First-principles data

Br6 Cu1 Rb2 Sc1 (Fm-3m) / HSE06 / calculated band gap 3.50 eV
Cr1 P1 Ru1 (Pnma), under biaxial strain of +2.4% in the (001) plane / MN12-SX / calculated band gap 0.30 eV
Mg2 N3 Ta1 (C2/c), -0.75% uniaxial deformation along [010] / HSE06 / calculated band gap 2.66 eV
BaFe2GeN2 (P21/m) / HSE06 / calculated band gap 0.19 eV
Cr1 Ir3 (Pm-3m) / LDA / calculated band gap 0.00 eV
Hg1 S3 Te1 (P2_1) / HSE06 / calculated band gap 2.36 eV
wurtzite MgTe (P6_3mc), using the r2SCAN-rVV10 relaxed structure / HSE06 with spin-orbit coupling / calculated band gap 3.09 eV [experiment: band gap = 3.49 eV (β, wurtzite, direct)]
cubic SrTiO3, +3% shear deformation between [001] and [110] / HSE06 / calculated band gap 3.24 eV [experiment: unstrained SrTiO3 (perovskite, Pm-3m): band gap = 3.25 eV (ellipsometry)]
Np2H2TeS (P-3m1) / HSE06 / calculated band gap 1.41 eV
Bi1 Ir2 O6 (P-31m) / r²SCAN / calculated band gap 0.29 eV
MgBi2O4 (C2/m) / HISS / calculated band gap 3.29 eV
double perovskite Sr2NiWO6 (I4/m), +1% uniaxial deformation along [001] / HSEsol / calculated band gap 3.80 eV [experiment: unstrained Sr2NiWO6 (I4/m): band gap = 3.17 eV (powder, diffuse reflectance)]
Cu1 La2 P1 S5 (Ima2) / HSE06 / calculated band gap 2.64 eV
Mo1 Ni9 Sn2 (P4/mmm) / r²SCAN / calculated band gap 0.00 eV
wolframite-type ScTaO4 (P2/c), -3% uniaxial strain along [010] / GW (G₀W₀@HSE06) / calculated band gap 6.44 eV
Cu2 Ga1 S4 Y1 (I-4) / HSE06 / calculated band gap 2.67 eV
Ga2S3 (R-3c) / CAM-B3LYP / calculated band gap 3.94 eV [experiment: Ga2S3 (α, monoclinic, Cc): optical gap = 3.44 eV]
defect chalcopyrite ZnGa2Te4 (I-4) / HSE06 / calculated band gap 1.90 eV [experiment: band gap = 1.35 eV (defect chalcopyrite, 298 K, structure uncertain)]
NaTlTcF6 (P-31c) / HSE06 / calculated band gap 4.30 eV
Al1 Cd1 Pd6 (P4/mmm) / LDA / calculated band gap 0.00 eV
CmCrPo2O (C2/m) / HSE06 / calculated band gap 0.00 eV
Zn4AlGaO7 (P63/mmc) / HSE06 / calculated band gap 3.04 eV
β-MnS (F-43m) / r²SCANh / calculated band gap 3.21 eV
La1 Li3 Nb2 O12 Ti2 (Pn-3) / HSE06 / calculated band gap 3.68 eV
Au3 Se4 Ta1 (P-43m) / HSE06 / calculated band gap 1.29 eV
C16H18Se2 (P-1) / HSE06 / calculated band gap 3.67 eV
Al1 Cu1 F5 (Immm) / HSE06 / calculated band gap 4.29 eV
Be2 S3 Te2 Zn3 (R3m), +3.6% shear deformation between [0001] and [1-100] / DD-r²SCANH / calculated band gap 1.94 eV
Co1 Ge1 Sc1 (P-62m) / HSE06 / calculated band gap 0.00 eV
Ta3WMo (C2/m), (010) surface, 9.1 Å film / HSE06 / calculated band gap 0.00 eV
CuPt-ordered InGaP2 (R3m) / HSE06 / calculated band gap 1.49 eV [experiment: band gap = 1.85 eV (CuPt-ordered, 298 K, ordered alloy, smallest gap observed)]
Bi1 Li1 Mo1 O6 Sr1 (R3) / HSE06 / calculated band gap 3.08 eV